First-principles data

IrNiTlCl6 [P312] by r²SCAN+U+rVV10 => DOS effective mass m$_d$* of the conduction band 12 m0, effective density of states in the conduction band at 300 K 1e+21 cm^-3, energy of the next same-spin conduction band above the lowest conduction band 0.01 eV, hole effective mass m$_h$* 3.6 m0, hole density-of-states effective mass 9.7 m0, valence band effective density of states N$_v$ at 300 K 7.6e+20 cm^-3
TmPtP [P-6m2] by r²SCAN => formation enthalpy -1.5 eV/atom
LiBe$_4$H$_4$(BH$_4$)$_5$ [I$\bar{4}$] by r²SCAN => formation enthalpy -0.1 eV/atom
CsTaVS5 [P-1] by r²SCAN+rVV10 => conduction-band effective mass 2.90 m0
amorphous In20Te80 by r²SCAN+rVV10 (remark: a learned potential made the glass; this method failed its lab check; its conductivities tend to be low) => thermal conductivity at 100 K from Allen-Feldman theory 0.122 W/(m·K), thermal conductivity at 150 K from Allen-Feldman theory 0.126 W/(m·K), thermal conductivity at 200 K from Allen-Feldman theory 0.128 W/(m·K), thermal conductivity at 250 K from Allen-Feldman theory 0.129 W/(m·K), thermal conductivity at 400 K from Allen-Feldman theory 0.130 W/(m·K), thermal conductivity at 500 K from Allen-Feldman theory 0.130 W/(m·K)
LaAu2GaSi [P4/nmm] by r²SCAN => magnitude of C$_Q$(Ga) 18.3 MHz, highest-frequency Ga NQR line 9.13 MHz, η$_Q$(Si) 0.00
barium hexafluorozirconate (BaZrF$_6$) [Cmme], (110) surface plane, terminated by 2 F, with F beneath by r²SCAN => γ$_{surf}$ 0.4 J m⁻²
ZrSnPt$_3$Se$_{10}$ [P3m1], ε$_{biax}$ = +1.6% in the (0001) plane, all other strains zero by DFT-LDA => density of states within about 0.4 eV of the Fermi energy 0.224 states/eV per atom
orthorhombic CaNbO$_3$, interstitial N by r²SCAN => lattice volume expansion due to a single nitrogen interstitial 3.7 Å³, M$_{tot}$(host cell + one N atom) − M$_{tot}$(host cell) 0.32 Bohr magnetons
MgPt2Ge [Cmcm] by r²SCAN => density of states at the Fermi level with spin-orbit coupling 0.23 per eV per atom
ScNiGa$_2$/3C-SiC(100) Schottky contact by r²SCAN with HSE06 band edges (remark: this method failed its lab check) => electron injection barrier 0.42 eV, hole injection barrier 1.80 eV
Th$_7$Sc$_3$Pt$_7$Au$_3$Pb$_7$Sn$_3$ [R3m] by r²SCAN+rVV10 => bulk modulus K 108 GPa
Tl$_3$HfSb$_3$Se$_8$ [R$\bar{3}$m] by r²SCAN+rVV10 => energy above hull (E$_{hull}$) 14 meV per atom, E$_{coh}$ 3.52 eV/atom, D$_{calc}$ 6.79 g/cm3, formation energy with SOC -0.574 eV/atom
ordered SnS$_{0.75}$Se$_{0.25}$ [P4/mmm] by MGGAC => theoretical energy gap 0.0 eV [expt.: SnS0.75Se0.25 (alloy, orthorhombic, Pnma): smallest direct gap = 1.2 eV (film, UV-Vis transmission)]
Ni$_7$Ge$_3$ [C2/m] by r²SCAN => mean atoms-in-molecules (AIM) charge on Ni -0.07 e, mean atoms-in-molecules (AIM) charge on Ge 0.17 e
FrAgPuSe$_3$ [Cmcm] by r²SCAN+rVV10 => occupied Se 4p band center relative to the valence band maximum -2.09 eV
Mg2VNi3Bi3 [Cc] by r²SCAN => mean sphere-integrated spin moment per V atom 1.60 Bohr magnetons
LiNbO3-type zinc metagermanate [R3c], at a temperature of 300 K by r²SCAN => median phonon mean free path for heat conduction 56 nm, median velocity of the phonons responsible for heat conduction 3.9 km/s, τ$_{median}$ of heat-conducting phonons 13 ps
NbSn$_2$S$_6$ [R$\bar{3}$], nanosheet, layer count 1 by r²SCAN+D3(BJ) => cleaving energy 0.3 J m⁻²
In(101) on Al2O3(0001) (corundum structure) by r²SCAN+rVV10 with HSE06 band edges => electron injection barrier 4.86 eV
Ca$_3$BN$_3$ [P4/mmm] by r²SCAN => directionally averaged linear thermal expansion coefficient α$_L$ at 1000 K 13.8 ×10⁻⁶ K⁻¹
Sr2MgTeO6 [C2/m] by r²SCAN => energy above hull (E$_{hull}$) 0.0 meV per atom, E$_{coh}$ 5.01 eV/atom, D$_{calc}$ 5.65 g/cm3, formation energy with SOC -2.541 eV/atom
AlAs/ZnSe interface grown on GaAs(110) by HSE06 with spin–orbit coupling (remark: this method failed a lab check: barrier for electrons) => CBO (ZnSe relative to AlAs) -0.180 eV
IBr$_3$ [P$\bar{1}$], pressure: 2 GPa by rVV10 => theoretical energy gap 0.6 eV